At the r²SCAN+D3(BJ)-ATM+SOC level, MgS$_{4}$SiTl$_{2}$ [I$\bar{4}$2m, #121] shows an average volume per atom of 24 Å³/atom.
According to LDA, BaY3Pd [Pm-3m] has an average volume per atom of 33 Å³/atom.
According to r2SCAN, BiO$_{2}$Y$_{2}$ [I4/mmm, #139] has an average volume per atom of 20 Å³/atom.
According to PET-OMat-S (machine-learned potential), MgPbS$_{3}$Sn [P3m1, #156] has an average volume per atom of 23 Å³/atom.
At the r²SCAN+rVV10 level, IrRuSe$_{4}$ [Pnma, #62] shows an average volume per atom of 19 Å³/atom.
At the r²SCAN+rVV10 level, Cl$_{6}$H$_{8}$N$_{2}$Pu [Fm$\bar{3}$m, #225] shows an average volume per atom of 15 Å³/atom.
According to r2SCAN, AsCoY$_{2}$ [Amm2, #38] has an average volume per atom of 22 Å³/atom.
According to PET-MAD-S 1.6 (machine-learned potential), AlCu$_{3}$S$_{4}$ [I$\bar{4}$2m, #121] has an average volume per atom of 18 Å³/atom.
At the r2SCAN level, CGa$_{2}$Ru$_{2}$Sr$_{2}$ [C2/m, #12] shows an average volume per atom of 21 Å³/atom.
At the r2SCAN level, F$_{2}$K$_{5}$O$_{4}$Sb [Amm2, #38] shows an average volume per atom of 20 Å³/atom.
According to HSE06, TiTa2Mo3 [Cmm2] has an average volume per atom of 16 Å³/atom.
At the r2SCAN level, a chemically disordered alloy of In$_{x}$Mn$_{1-x}$N (x = 0.75) [P6$_{3}$mc, #186] shows an average volume per atom of 15 Å³/atom.
According to PET-OMAD-S (machine-learned potential), AsB$_{8}$P$_{6}$Sb [Amm2, #38] (uniaxial [001] strain of -1.2%) has an average volume per atom of 12 Å³/atom.
At the r2SCAN level, L12 Ni$_{3}$Pd [Pm$\bar{3}$m, #221] shows an average volume per atom of 12 Å³/atom.
According to PET-OMAD-S (machine-learned potential), CsKLi$_{2}$Te$_{4}$Zr [P2, #3] has an average volume per atom of 35 Å³/atom.
According to r2SCAN, In$_{2}$MgSn$_{6}$ [C2/m, #12] has an average volume per atom of 33 Å³/atom.
According to r2SCAN, TiV3W4 [Pmmm] has an average volume per atom of 15 Å³/atom.
At the MACE-MPA-0 (machine-learned potential) level, C$_{5}$NbSi$_{4}$ [R3m, #160] shows an average volume per atom of 11 Å³/atom.
According to r2SCAN, Mo$_{2}$VW$_{5}$ [I4/mmm, #139] has an average volume per atom of 15 Å³/atom.
According to r²SCAN+D4, cubic spinel cadmium chromite has an average volume per atom of 11 Å³/atom. As measured, CdCr2O4 (Fd-3m) has a volume of 11.34 Å³/atom (diffraction).
According to r2SCAN, FeIrNbRu [Pmmm, #47] has an average volume per atom of 14 Å³/atom.
At the PBE0 level, stibiocolumbite (NbO$_{4}$Sb) shows an average volume per atom of 14 Å³/atom. Measurements on it find a volume of 13.47 Å³/atom (diffraction).
According to PBEsol, C$_{2}$Mo$_{2}$Nb [Cmcm, #63] has an average volume per atom of 11 Å³/atom.
According to mBEEF, H$_{6}$MgNaRh [F$\bar{4}$3m, #216] has an average volume per atom of 9 Å³/atom.
At the r2SCAN level, NaPuSiS4 [P-1] shows an average volume per atom of 24 Å³/atom.
According to HSE06+D3, SSb$_{3}$ScSe$_{4}$Te [Pm, #6] has an average volume per atom of 28 Å³/atom.
At the HSE06 level, RbPO3 [Pnma] shows an average volume per atom of 18 Å³/atom. As measured, RbPO3 (P21/c) has a volume of 16.50 Å³/atom (diffraction).
At the PBEsol level, PdTa [P4/nmm, #129] shows an average volume per atom of 16 Å³/atom.
According to PBEsol, Sr15AcCr15AtO64 [P1] has an average volume per atom of 14 Å³/atom.
According to r²SCAN+rVV10, CoZn$_{5}$ [R32, #155] has an average volume per atom of 13 Å³/atom.
At the PET-OMat-S (machine-learned potential) level, As$_{4}$Co$_{4}$Y$_{3}$ [Immm, #71] shows an average volume per atom of 17 Å³/atom.
At the PBEsol level, TaIr [P4/mmm] shows an average volume per atom of 16 Å³/atom. As measured, TaIr (Pmma) has a volume of 15.47 Å³/atom (diffraction).